First-principles data

Q: What does PET-OMat-S (machine-learned potential) give for Ta (#229) (-1% uniaxial strain along [001])?
A: The volume is 18.2 Å³/atom.
When unstrained Ta (Im-3m) is measured, the volume is 18.01 Å³/atom (diffraction).

Task: estimate the r²SCAN result for magnesium incorporated on the silicon site in amorphous SiO2 (mean over sites) (remark: the same calculation in HSE06 failed its lab check; a learned potential made the glass).
Answer: transition level above valence band (0/-1) 1.88 eV and transition level above valence band (-1/-2) 3.04 eV

Task: estimate the r²SCAN result for O1 Sc1 Zn1 Zr2 (#123).
Answer: elastic constant (C11) 185 GPa, elastic constant (C12) 127 GPa, elastic constant (C13) 84.8 GPa, elastic constant (C33) 213 GPa, elastic constant (C44) 65.5 GPa and elastic constant (C66) 7.8 GPa

Q: What does HISS give for Co5 Pd1 (#164) (remark: doubtful: the average over energy may be far from the value at the Fermi level itself, and can even change the other way)?
A: The density of states within about 0.2 eV of the Fermi level is 0.172 states/eV per atom and the spin polarisation near the Fermi level is 15.39 %.

Q: What does r2SCAN+U give for a (11-20)-oriented surface of Co1 O5 Zn4 (#156) (outermost layer Co1 O5 Zn4, subsurface Co1 O5 Zn4, pattern: 2 of 2 that end so)?
A: The tensile surface stress averaged over directions is -0.6 N/m.

Q: What does r2SCAN+rVV10 give for C15H22O3 (#1)?
A: The elastic constant (C45) is -0.2 GPa, the elastic constant (C46) is -0.8 GPa and the elastic constant (C56) is 0.8 GPa.

Task: estimate the r²SCAN result for Ba3 Ga1 Pt8 (#160).
Answer: mean Bader basin volume (Ba) 21.5 Å³, mean Bader basin volume (Pt) 20.7 Å³ and mean Bader basin volume (Ga) 17.5 Å³

Q: What does PET-OMat-S (machine-learned potential) give for Mo1 Nb2 Zn1 (#123) (-2.25% uniaxial strain along [110], other dimensions held) (remark: without LO-TO splitting)?
A: The highest zone-center phonon is 245 cm-1.

Q: What does r²SCAN give for Cr2 Fe3 Ge2 (#160)?
A: The formation energy is 0.04 eV/atom.

Q: What does r2SCAN+rVV10 give for Au2 Ba1 S1 Se3 Sn1 (#1)?
A: The energy above hull is 27 meV/atom, the cohesive energy is 3.88 eV/atom, the density is 6.79 g/cm³ and the formation energy with spin-orbit coupling is -0.804 eV/atom.

Task: estimate the r2SCAN with HSE06 band edges result for magnesium incorporated on the lithium sublattice in Li5 O6 Re1 (#12) (site 4g at 0 0.32 0, in the growth that favours it most) (remark: further charges may be stable; Its formation energy is below zero at every Fermi level, so either the crystal takes up this defect in bulk, or a competing phase that would limit it isn't listed).
Answer: formation energy with Fermi level in mid gap -1.34 eV

Q: What does r2SCAN+rVV10 give for Ba2 Bi2 Ca2 Se1 (#139)?
A: The bulk modulus is 34 GPa.

Task: estimate the r²SCAN result for Ag1 Ga5 Ru4 (#123).
Answer: plasma frequency 5.25 eV, rms Fermi velocity 4.78 ×10⁵ m/s, resistivity times mean free path 10.9 ×10⁻¹⁶ Ω m², lowest plasma frequency 3.38 eV, highest plasma frequency 5.97 eV and resistivity times mean free path along best axis 8.35 ×10⁻¹⁶ Ω m²

Task: estimate the r2SCAN+rVV10 result for a neutral Te vacancy in CdAlBiTe (R3m) (Te-rich).
Answer: change of net moment 0.0 μB

Task: estimate the PET-OMAD-S (machine-learned potential) result for Cu1 Nb2 O1 S5 (#1) (+4.5% uniaxial strain along [010], other dimensions held) (remark: without LO-TO splitting).
Answer: highest zone-center phonon 634 cm-1

Q: What does r²SCAN give for Nb1 Ni2 (#71)?
A: The density is 9.059 g/cm³, the mean distance to the nearest neighbour is 2.572 Å, the lattice constant a is 2.808 Å, the lattice constant b is 3.485 Å, the lattice constant c is 7.879 Å and the mean distance from the Ni site to its 12 nearest neighbours is 2.633 Å.

Q: What does r2SCAN+rVV10 give for Br5 Cs3 Hg1 (#62)?
A: The energy above hull is 0.0 meV/atom, the cohesive energy is 2.74 eV/atom, the density is 4.65 g/cm³ and the formation energy with spin-orbit coupling is -1.577 eV/atom.

Q: What does DFT-LDA give for Ba2 O6 Sc1 Ta1 (#123) (-1% uniaxial strain along [001])?
A: The energy relative to the unstrained cell is 1.293 meV/atom and the uniaxial stress, positive in tension is -2.798 GPa.

Q: What does HSE give for Au1 Cl8 H2 K1 (#2)?
A: The computed least direct gap is 2.95 eV, the computed band gap with spin-orbit coupling is 2.99 eV and the computed least direct gap with spin-orbit coupling is 3.00 eV.

Task: estimate the HSE06 with spin–orbit coupling result for free holes in O6 Sr2 Ta1 Y1 (#87).
Answer: Seebeck coefficient at 600 K (doping 1e+18 per cm³) 873 μV/K, Seebeck coefficient at 600 K (doping 1e+19 per cm³) 675 μV/K, Seebeck coefficient at 600 K (doping 1e+20 per cm³) 477 μV/K and Seebeck coefficient at 600 K (doping 1e+21 per cm³) 278 μV/K

Q: What does r2SCAN+rVV10 give for Br5 Ca1 Li1 Rb2 (#36)?
A: The energy above hull is 9 meV/atom, the cohesive energy is 3.49 eV/atom and the density is 3.53 g/cm³.

Q: What does r2SCAN+rVV10 give for Er3 Na3 Te8 Th1 (#166) (remark: 4f levels left out)?
A: The energy above hull is 19 meV/atom, the density is 6.18 g/cm³ and the formation energy with spin-orbit coupling is -1.489 eV/atom.

Task: estimate the r²SCAN result for Ag4 Ba3 Zn2 (#12).
Answer: colour CIELAB (L*) 83, colour CIELAB (a*) 1, colour CIELAB (b*) 1 and colour CIELAB (C*) 1

Q: What does r²SCAN give for Al1 V3 Zr2 (#166)?
A: The electrons per atom (filled shells, Zr 4d) is 3.1, the band centre from the Fermi level (filled shells, Zr 4d) is -1.41 eV, the electrons per atom (filled shells, V 3d) is 3.9, the band centre from the Fermi level (filled shells, V 3d) is -1.31 eV, the electrons per atom (filled shells, Al 3p) is 2.6 and the band centre from the Fermi level (filled shells, Al 3p) is -2.42 eV.